CNI [R3m, rhombohedral] by HSE06+D3 -> calculated bandgap 5.56 eV
Lu2Si2O7 [C2/m] by HSE06 -> calculated bandgap 6.54 eV [lab value: optical gap 7.15 eV (10 K, exciton peak in synchrotron VUV luminescence excitation)]